{"compound": "Ga8SiO14", "space_group": "Pmc21", "system": "(100) surface, atoms: as cut", "method": "G₀W₀@r²SCAN, with the vacuum from r²SCAN", "surface ionisation energy by G0W0 [eV]": 8.02, "surface electron affinity by G0W0 [eV]": 2.99}
{"compound": "Al1 Mg2 Pa1 S6", "space_group": "R3, no. 146", "method": "HSE06", "theoretical least direct gap [eV]": 2.95, "theoretical band gap with spin-orbit coupling [eV]": 2.66, "theoretical least direct gap with spin-orbit coupling [eV]": 2.85}
{"compound": "Ni6 P2 Sb4 Sr3", "space_group": "Immm, no. 71", "method": "r2SCAN", "reflectance (450 nm) [%]": 37, "reflectance (550 nm) [%]": 46, "reflectance (633 nm) [%]": 49, "reflectance (650 nm) [%]": 51}
{"compound": "Ta2GaC(0001)/iridium oxide (101) interface", "method": "r²SCAN+rVV10", "work of separation [J/m²]": 5.83, "shortest distance across [Å]": 1.93, "contact potential [eV]": -0.309}
{"compound": "F-43m BN(100) on I4/mcm Ba3SiO5(001)", "method": "r²SCAN+rVV10 with HSE06 band edges", "valence offset (film less substrate) [eV]": -1.41, "conduction offset (film less substrate) [eV]": -0.552}
{"compound": "Cs1 Cu3 Se4 Ti1", "space_group": "P2_1/m, no. 11", "method": "r²SCAN+rVV10", "elastic constant (C46) [GPa]": -0.1}
{"compound": "As1 Ba1 Pd1", "space_group": "P-6m2, no. 187", "method": "PBEsol", "elastic Debye temperature [K]": 221.2}
{"compound": "Au1 Ca2 N1", "space_group": "Cmcm, no. 63", "system": "(001)-oriented surface", "method": "r2SCAN", "surface energy [J/m²]": 0.67}
{"compound": "Na2WO4", "space_group": "Fd-3m", "method": "r2SCAN", "volume [Å³ per atom]": 13.5, "observed": "volume = 13.59 Å³/atom (298 K, diffraction)"}
{"compound": "La1 P2 Rb3 S8", "space_group": "P2_1, no. 4", "method": "r²SCAN+rVV10", "energy above hull [meV/atom]": 0.0, "cohesive energy [eV/atom]": 4.05, "density [g/cm³]": 3.13}
{"compound": "Pb1 S2 Se2 Zn3", "space_group": "Pm, no. 6", "system": "lattice fixed to that of HgZn3S2Se2", "method": "PBEsol", "lowest optical phonon at the zone centre (negative if imaginary) [cm⁻¹]": 24.75}
{"compound": "C5A3 (pentacalcium trialuminate)", "method": "r2SCAN", "density [g/cm³]": 3.06, "energy above competing phases [meV/atom]": 0, "cohesive energy [eV/atom]": 6.18, "observed": "density = 3067 kg/m³, or 3.067 g/cm³ (X-ray density)"}